{"compound": "sphalerite-type cadmium telluride", "method": "r2SCAN+rVV10", "calculated energy gap [eV]": 1.18, "lab value": "band gap = 1.44 eV"}
{"compound": "CdMg3S4", "space_group": "P-43m, no. 215", "method": "r2SCAN", "powder SHG coefficient [pm/V]": 3.07, "maximum second-order NLO coefficient d for co-polarized fundamental and SH waves [pm/V]": 4.19, "refractive index (RI)": 2.033, "Miller δ [pm/V]": 0.100}
{"compound": "Cd4GeS5", "space_group": "I4/mmm, no. 139", "method": "HSE06", "calculated energy gap [eV]": 0.00}
{"compound": "Au2BaSe2", "space_group": "I41/amd, no. 141", "method": "r2SCAN+rVV10", "remark": "elastically unstable", "mass per unit volume [g/cm^3]": 7.91}
{"compound": "Fe2ZnCuBa2F14", "space_group": "C2/c, no. 15", "method": "r2SCAN+U", "μ_0M_s [T]": 0.40}
{"compound": "Ir2BaB2", "space_group": "I4/mmm, no. 139", "system": "(101) surface, film thickness 7.4 Å", "method": "HSE06", "electronic density of states near the Fermi level (within about 0.2 eV) [states/eV per atom]": 0.246}
{"compound": "Al4NAsSb2", "space_group": "P3m1, no. 156", "method": "r2SCAN", "mass per unit volume [g/cm^3]": 4.054, "mean nearest-neighbor separation [Å]": 2.316, "unit-cell edge length a [Å]": 3.974, "c-axis lattice parameter [Å]": 13.19, "average distance from the Al site to its first coordination shell [Å]": 2.412}
{"compound": "GdLiNa2I6", "space_group": "C2, no. 5", "method": "r2SCAN+rVV10 shifted to the HSE06 gap", "direct absorption onset at α = 1 μm⁻¹ [eV]": 4.15, "calculated excess of the optical onset over the energy gap [eV]": 0.17, "direct absorption onset at α = 10 μm⁻¹ [eV]": 5.04, "absorption coefficient at 589 nm from direct transitions [per μm]": 0.00, "ideal solar cell efficiency for a 0.5 μm thick absorber with direct absorption only [%]": 0.0}
{"compound": "Zn4ScLa", "space_group": "P6/mmm, no. 191", "method": "r2SCAN", "electric field gradient (EFG) Vzz at lanthanum nuclei [×10²¹ V/m²]": -8.41, "η of the EFG at La": 0.00, "La quadrupolar coupling magnitude [MHz]": 41.9, "highest La NQR frequency [MHz]": 8.98, "electric field gradient (EFG) Vzz at scandium nuclei [×10²¹ V/m²]": 0.17, "η of the EFG at Sc": 0.00}
{"compound": "Rb2KF3", "space_group": "I4/mmm, no. 139", "method": "r2SCAN", "CBM effective mass [mₑ]": 0.66}
{"compound": "Pd9NiAg2", "space_group": "P4/mmm", "system": "-2% biaxial strain in the (001) plane", "method": "MACE-MPA-0 (machine-learned potential)", "strain energy per atom [meV/atom]": 5.140, "mean in-plane stress (negative in compression) [GPa]": -2.833}
{"compound": "BeMgSi2P4", "space_group": "I-4, no. 82", "system": "Al substituting for Mg, under the most favorable growth conditions for the defect", "method": "r2SCAN with HSE06 band edges", "E_form (EF at midgap) [eV]": -0.58}
{"compound": "SnTiMg4O8", "space_group": "P-1, no. 2", "method": "HSE06+BSE", "ground-state direct-exciton binding energy [eV]": 1.284, "lowest optically allowed excitonic transition energy [eV]": 3.482, "refractive index n at 589 nm with electron-hole interaction": 2.017}
{"compound": "GaFeCu2", "space_group": "P4/mmm, no. 123", "method": "r2SCAN", "C_abs/V of a small sphere in water (400–700 nm) [μm²/μm³]": 13, "C_abs/V of a small sphere in water (700–1350 nm) [μm²/μm³]": 3.4}
{"compound": "Mn7(PO4)6", "space_group": "P-1", "method": "r2SCAN+U", "electron effective mass for density of states calculations [mₑ]": 2.1, "conduction band effective density of states Nc at 300 K [cm^-3]": 7.4e+19, "separation between the lowest conduction band and the next one of the same spin [eV]": 0.16, "separation between Ec↑ and Ec↓ [eV]": 2.38, "mh [mₑ]": 5.5, "m*_DOS,h [mₑ]": 6.0}
{"compound": "Sn8Te7S", "space_group": "R3m, no. 160", "method": "r2SCAN+rVV10", "cell volume per atom [Å^3/atom]": 31.3}
{"compound": "TiHfAs", "space_group": "I4/mmm, no. 139", "method": "PBEsol+DMFT", "largest persistent d-electron local moment in the paramagnet [Bohr magnetons]": 0.194, "maximum equal-time d-shell moment [Bohr magnetons]": 1.639, "effective mass enhancement": 1.187}
{"compound": "Rh4MnSr2Sb3", "space_group": "P-4m2, no. 115", "method": "r2SCAN", "ρλ along the worst axis [×10⁻¹⁶ Ω m²]": 117}
{"compound": "Mg2K3RbGe2", "space_group": "Pm, no. 6", "method": "r2SCAN", "CBM effective mass [mₑ]": 0.14}
{"compound": "BiSb3Te6", "space_group": "P21/m, no. 11", "method": "r2SCAN+rVV10", "number of electrons in occupied 5s states per Te atom": 1.9, "occupied Te 5s band center relative to the valence band maximum [eV]": -11.14, "number of electrons in occupied 5p states per Te atom": 4.3, "occupied Te 5p band center relative to the valence band maximum [eV]": -2.64}
{"compound": "Pd5Y3Si", "space_group": "Imma, no. 74", "method": "r2SCAN", "minimum Pd–Si interatomic distance [Å]": 2.42, "minimum Y–Pd interatomic distance [Å]": 2.87}
{"compound": "B4NAs3", "space_group": "Pmm2, no. 25", "method": "SOGGA", "cell volume per atom [Å^3/atom]": 11.4}
{"compound": "2H-aluminum nitride", "system": "P substituting for N", "method": "r2SCAN with HSE06 band edges", "(3+/2+) defect level above the top of the valence band [eV]": 0.45, "(3+/2+) defect level below the bottom of the conduction band [eV]": 5.15, "(2+/+) defect level above the top of the valence band [eV]": 0.49, "(2+/+) defect level below the bottom of the conduction band [eV]": 5.11, "(+/0) defect level above the top of the valence band [eV]": 1.17, "donor ionization energy (+/0) [eV]": 4.43}
{"compound": "NpBr3", "space_group": "Cmcm", "method": "r2SCAN+rVV10", "electron effective mass for density of states calculations [mₑ]": 11, "conduction band effective density of states Nc at 300 K [cm^-3]": 9.2e+20, "separation between the lowest conduction band and the next one of the same spin [eV]": 0.00, "mh [mₑ]": 7.0, "hole effective mass parallel to the layers [mₑ]": 5.0, "m*_DOS,h [mₑ]": 8.9}
{"compound": "InGa3O6", "space_group": "Cm", "method": "r2SCAN", "number of electrons in occupied 5s states per In atom": 0.5, "occupied In 5s band center relative to the valence band maximum [eV]": -4.59, "number of electrons in occupied 5p states per In atom": 0.7, "occupied In 5p band center relative to the valence band maximum [eV]": -2.88, "number of electrons in occupied 4s states per Ga atom": 0.5, "occupied Ga 4s band center relative to the valence band maximum [eV]": -5.72}
{"compound": "amorphous Si2N2O", "system": "In on Si's site", "method": "HSE06", "remark": "this method failed its lab check in oxides; a learned potential made the glass; the carrier often lies away from the defect", "standard deviation of the thermodynamic transition level ε(-1/-2) with respect to the VBM, over sites [eV]": 0.69}
{"compound": "Gd2Zr2O7", "space_group": "Fd-3m", "method": "r2SCAN", "C11 [GPa]": 310, "C12 [GPa]": 110, "C44 [GPa]": 92.1}
{"compound": "Tc3Cr2V4", "space_group": "P-3m1, no. 164", "method": "r2SCAN", "net spin moment [μ_B/atom]": 0.00}
{"compound": "SnTi4C2P", "space_group": "P-6m2, no. 187", "system": "(11-20) surface, film thickness 7.9 Å", "method": "r2SCAN", "electronic density of states near the Fermi level (within about 0.2 eV) [states/eV per atom]": 0.435}
{"compound": "Mg2Sc2MoWO8", "space_group": "C2/m", "method": "SevenNet-0 (machine-learned potential)", "remark": "not the ground state; doubtful: it relaxed to a cell whose proportions differ from the given one's by over 8%", "K0 [GPa]": 114}
{"compound": "Pd3Mg2Sb", "system": "(11-20)-cut slab, film thickness ~9 Å, plane indexed on the ordered lattice", "method": "HSE06", "work function [eV]": 4.11}
{"compound": "Co3Fe", "space_group": "Pm-3m, no. 221", "method": "r2SCAN", "mass per unit volume [g/cm^3]": 8.73, "energy relative to the most stable decomposition products [meV/atom]": 97, "energy of cohesion [eV atom⁻¹]": 4.72, "DOS at the Fermi level [per eV per atom]": 0.54}